DFT results

| formula | symmetry | case | functional | remark | result | measured |
|---|---|---|---|---|---|---|
| ordered Hg0.5Cd0.5Te | I-42d, No. 122 | - | r²SCAN and r²SCAN+rVV10 | - | highest polar LO phonon frequency 160 1/cm | - |
| Ti4Ni4In2BiSb | I-4, No. 82 | (001) plane strained biaxially by -1.5%, remaining dimensions unchanged | r2SCAN | - | softest optical mode frequency at q = 0 (negative if unstable) 93.98 1/cm | - |
| calcium platinum nitride CaPtN | P42/mmc, No. 131 | - | HSE06 | - | softest optical mode frequency at q = 0 (negative if unstable) 61.79 1/cm | - |
| Zr-Ag-Ga compound Zr2AgGa | Fm-3m, No. 225 | - | r2SCAN | - | imaginary part of the dielectric constant due to interband transitions at 0.5 eV 49; imaginary part of the dielectric constant due to interband transitions at 0.75 eV 35; imaginary part of the dielectric constant due to interband transitions at 1 eV 42; imaginary part of the dielectric constant due to interband transitions at 1.25 eV 31; imaginary part of the dielectric constant due to interband transitions at 1.5 eV 24; imaginary part of the dielectric constant due to interband transitions at 2 eV 23 | - |
| Li6Si2O7 | P-421m, No. 113 | p-type conduction | r²SCAN+SOC | The holes are so heavy that they may hop rather than move in bands, which the calculation assumes | thermopower at 300 K for a doping level of 1e+18 cm⁻³ 787 μV K⁻¹; thermopower at 300 K for a doping level of 1e+19 cm⁻³ 589 μV K⁻¹; thermopower at 300 K for a doping level of 1e+20 cm⁻³ 391 μV K⁻¹; thermopower at 300 K for a doping level of 1e+21 cm⁻³ 196 μV K⁻¹ | - |
| Sc-Au-Ag compound ScAuAg | I4mm, No. 107 | - | PBEsol | - | bulk elastic modulus 121 GPa | - |
| strontium chromium oxide Sr9Cr5O18 | Cmc21, No. 36 | - | r²SCAN+U | - | me* 28.00 mₑ | - |
| Sr-In-Sn compound SrIn4Sn4 | P42/nmc, No. 137 | - | r2SCAN | - | average Bader charge of Sr 1.43 e; average Bader charge of In -0.13 e; average Bader charge of Sn -0.23 e | - |
| hexagonal TiB2 | - | - | r2SCAN | - | C33 464 GPa; C44 266 GPa; C66 305 GPa | C33 = 440 GPa (hexagonal, single crystal, 298 K), C44 = 250 GPa (single crystal), C66 = 299 GPa (single crystal, 300 K, rectangular parallelepiped resonance) |
| francium gadolinium zinc telluride FrGdZnTe3 | Cmcm, No. 63 | - | r²SCAN+rVV10 | - | m*h,a 0.21 mₑ; mh* along c 1.7 mₑ; mh* (∥ b) 3.1 mₑ | - |
| thallium niobium oxide Tl4Nb4O13 | R3m, No. 160 | - | r2SCAN | - | volume 14.4 Å^3/atom | - |
| lithium molybdenum sulfide LiMoS2 | P-1, No. 2 | p-type conduction | r²SCAN+SOC | The undoped crystal's own electrons and holes change the coefficient by 10 μV/K or more up to 10¹⁹ per cm³ at 900 K, and the second set's often at heavier doping and lower temperature too. Those values hang on the gap, and on giving electrons and holes the same relaxation time. r2SCAN usually makes a gap too narrow. HSE06 gives these bands a gap of 1.59 eV | thermopower at 900 K for a doping level of 1e+18 cm⁻³ 65 μV K⁻¹; thermopower at 900 K for a doping level of 1e+19 cm⁻³ 591 μV K⁻¹; thermopower at 900 K for a doping level of 1e+20 cm⁻³ 422 μV K⁻¹; thermopower at 900 K for a doping level of 1e+21 cm⁻³ 223 μV K⁻¹ | - |